Calculated properties

r2SCAN+U run on YCoB5O10 (P21/c) finished: mean net atomic charge of Y from Bader analysis = 2.34 e, mean net atomic charge of Co from Bader analysis = 1.46 e, mean net atomic charge of B from Bader analysis = 2.43 e, mean net atomic charge of O from Bader analysis = -1.60 e
HSE06 run on Y4GeTe4 (C2/m, monoclinic), I_Te defect, site 4i at 0.4 0 0.6 finished: E(1+/0) - E_VBM = 0.17 eV, E_CBM - E(1+/0) = 0.00 eV
r2SCAN+SOC run on GeTe2 (I-42d), electrons (remark: The undoped crystal's own electrons and holes change the coefficient by 10 μV/K or more up to 10¹⁹ per cm³ at 600 K and up to 10¹⁹ at 900 K, and the second set's often at heavier doping and lower temperature too. Those values hang on the gap, and on giving electrons and holes the same relaxation time. r2SCAN usually makes a gap too narrow. HSE06 gives these bands a gap of 0.61 eV) finished: Seebeck coefficient at 600 K and a carrier concentration of 1e+18 cm⁻³ = -97 μV K⁻¹, Seebeck coefficient at 600 K and a carrier concentration of 1e+19 cm⁻³ = -280 μV K⁻¹, Seebeck coefficient at 600 K and a carrier concentration of 1e+20 cm⁻³ = -152 μV K⁻¹, Seebeck coefficient at 600 K and a carrier concentration of 1e+21 cm⁻³ = -51 μV K⁻¹
r2SCAN run on La2Pt3InGe4 (P-4m2, tetragonal) finished: C11 = 172 GPa, C12 = 72.4 GPa, C13 = 100 GPa, C33 = 166 GPa, C66 = 37.3 GPa
r2SCAN run on Sr2Zn7Si (P-4m2, tetragonal) finished: density of electronic states at εF = 0.43 per eV per atom
r2SCAN run on Mn4Pt3Al4 (P4/mmm, tetragonal) finished: net magnetic moment μ = 0.00 μB per atom
r2SCAN+SOC run on C20H14O10Zn (P-1) finished: valence-band spin splitting = 0.00 meV, valence-band spin-splitting strength αv = 0.00 eV Å, CB spin splitting = 0.00 meV, conduction-band spin-splitting coefficient α = 0.00 eV Å
r2SCAN, of the electrons alone, at long wavelengths run on Zn2SiO4 (Fddd) finished: optical anisotropy Δn = 0.046, index of refraction (n) = 1.868 [experimental value: Zn2SiO4 (R-3): refractive index = 1.72; Zn2SiO4 (rhombohedral, R-3): size of the birefringence = 0.02]
r2SCAN run on Sc6Si2SbSe3 (C2/m, monoclinic) finished: silicon electric field gradient (Vzz) = -0.44 ×10²¹ V/m², asymmetry parameter η of the Si EFG tensor = 0.03, antimony electric field gradient (Vzz) = -1.13 ×10²¹ V/m², asymmetry parameter η of the Sb EFG tensor = 0.32, magnitude of CQ(Sb) = 14.8 MHz, position of the highest-frequency peak in the antimony NQR spectrum = 4.35 MHz
r2SCAN run on La2InAl3 (Fmmm, orthorhombic) finished: resistivity × MFP, worst axis = 29.0 ×10⁻¹⁶ Ω m²
r2SCAN run on NbVO5 (P4/nmm, tetragonal), +1% uniaxial strain along [001] finished: average volume per atom = 13.5 Å³ per atom
r2SCAN+SOC run on K2Ba3Cu2Sb2S10 (C2/m, monoclinic), holes (remark: The undoped crystal's own electrons and holes change the coefficient by 10 μV/K or more up to 10¹⁸ per cm³ at 900 K, and the second set's often at heavier doping and lower temperature too. Those values hang on the gap, and on giving electrons and holes the same relaxation time. r2SCAN usually makes a gap too narrow) finished: Seebeck coefficient at room temperature and a carrier concentration of 1e+18 cm⁻³ = 658 μV K⁻¹, Seebeck coefficient at room temperature and a carrier concentration of 1e+19 cm⁻³ = 459 μV K⁻¹, Seebeck coefficient at room temperature and a carrier concentration of 1e+20 cm⁻³ = 261 μV K⁻¹, Seebeck coefficient at room temperature and a carrier concentration of 1e+21 cm⁻³ = 68 μV K⁻¹
r2SCAN run on Ag2GaAlS4 (I-4, tetragonal) finished: static dielectric constant = 8.3
HSE06 run on CdMn3Cl8 (R-3m, rhombohedral) finished: computed minimum direct band gap = 4.55 eV
r2SCAN run on CaRhSi (P21/c) finished: absorption cross section per unit volume of a small sphere in water from 400 to 700 nm = 18 μm²/μm³, absorption cross section per unit volume of a small sphere in water from 700 to 1350 nm = 6.6 μm²/μm³
r2SCAN+U and PBEsol+U run on BaNi3FeO8 (C2/m, monoclinic) finished: static dielectric constant = 12.8
r2SCAN with HSE06 band edges run on CrPd/a-ZrO2 gate stack (remark: a learned potential made the glass; doubtful) finished: hole Schottky barrier = 3.601 eV
PET-OMat-S (machine-learned potential) run on Rb2TiCl6 (P-3m1) finished: formation enthalpy = -1.98 eV atom⁻¹ [experimental value: Rb2TiCl6 (Fm-3m): formation enthalpy = -1767 kJ/mol]
r2SCAN run on NbRuIr2 (P4/mmm) finished: formation enthalpy = -0.55 eV atom⁻¹
PBEsol run on SrAg4Sb2 (R-3m), +3% uniaxial strain along [11-20], other dimensions held finished: average DOS within approximately ±0.2 eV of the Fermi level = 0.162 states/eV per atom, energy difference ΔE with respect to the unstrained lattice = 7.335 meV/atom, σ (uniaxial, tension positive) = 3.338 GPa
PBEsol run on Au2NiIn (I4/mmm, tetragonal) finished: computed energy band gap = 0.00 eV
HSE06 run on GaAl3N4 (R3m, rhombohedral), on the lattice of InAl3N4 finished: computed direct gap Eg,dir = 3.730 eV [experimental value: Al0.75Ga0.25N (alloy, wurtzite, P63mc): band gap = 5.25 eV (film, 300 K, deep-UV photoluminescence)]
r2SCAN+SOC run on orthorhombic YF3, electrons as charge carriers finished: highest power factor normalised by the relaxation time at room temperature = 16 ×10¹⁰ W/(m K² s), highest power factor normalised by the relaxation time at 600 K = 26 ×10¹⁰ W/(m K² s), highest power factor normalised by the relaxation time at 900 K = 28 ×10¹⁰ W/(m K² s)
r2SCAN+rVV10 run on RbPuBr5 (C2/c, monoclinic) finished: average volume per atom = 35.2 Å³ per atom